DFT results

r2SCAN meta-GGA gives MgPb5ZnTe7 [R3m] a volume of 41.3 Å³/atom.
PET-OMat-S (machine-learned potential) gives HgZn3S4 [R3m] a volume of 21.7 Å³/atom.
MS2 gives NbI5 [P-1] a volume of 42.0 Å³/atom. When it is measured, the volume is 37.95 Å³/atom (diffraction).
r2SCAN+rVV10 gives Ge3Se2S [Amm2] (+1.6% biaxial strain in the (001) plane) a volume of 23.5 Å³/atom.
r2SCAN meta-GGA predicts that B2 WMo [Pm-3m] has a volume of 15.8 Å³/atom.
r2SCAN meta-GGA gives BaLaCuO4 [I4mm] a volume of 14.0 Å³/atom.
r2SCAN+D3(BJ) predicts that PdNO2F6 [Cmmm] (at 1.5 GPa) has a volume of 11.8 Å³/atom.
r2SCAN meta-GGA gives Na2NiBeGa4As3 [R3m] a volume of 19.1 Å³/atom.
r2SCAN meta-GGA predicts that NbNiGe2 [P4/nmm] has a volume of 14.8 Å³/atom.
r2SCAN+rVV10 predicts that Ga2TeS2 [Cc] has a volume of 25.4 Å³/atom.
r2SCAN meta-GGA predicts that Tl2SnCl6 [Fm-3m] has a volume of 28.0 Å³/atom. In experiments on it, the volume is 27.53 Å³/atom (diffraction).
r2SCAN+U gives KLi2MoF6 [C2] a volume of 14.8 Å³/atom.
DFT (PBEsol) predicts that Hf4CN3 [P4/mmm] has a volume of 11.6 Å³/atom.
revPBE predicts that MoF5 [C2/m] (remark: it relaxed far from the starting structure) has a volume of 26.1 Å³/atom. Experimentally, it has a volume of 14.65 Å³/atom (diffraction).
r2SCAN meta-GGA gives HfAu5 [C2/m] a volume of 18.1 Å³/atom.
r2SCAN meta-GGA gives L10 PdAu a volume of 16.2 Å³/atom.
DFT (PBEsol) gives Ca2BiNbO6 [C2/m] a volume of 13.8 Å³/atom.
r2SCAN meta-GGA gives InBi3Ta4O16 [P1] a volume of 13.2 Å³/atom.
LAK predicts that α-Li3N has a volume of 10.9 Å³/atom. Experimentally, it has a volume of 11.36 Å³/atom (diffraction).
HSE06 hybrid DFT predicts that langasite-type La3Ga5SnO14 (-3% biaxial strain in the (0001) plane) has a volume of 12.8 Å³/atom. In experiments on unstrained La3Ga5SnO14 (P321), the volume is 13.19 Å³/atom (diffraction).
r2SCAN+U gives Sc3VO6 [Ia-3] a volume of 11.5 Å³/atom.
HSE06 hybrid DFT gives In2Al2PAs3 [P3m1] (-1.2% biaxial strain in the (10-10) plane) a volume of 24.5 Å³/atom.
r2SCAN+rVV10 gives RaSnS2 [P21/c] a volume of 30.6 Å³/atom.
r2SCAN meta-GGA gives LiMnRuO6 [C2] a volume of 11.6 Å³/atom.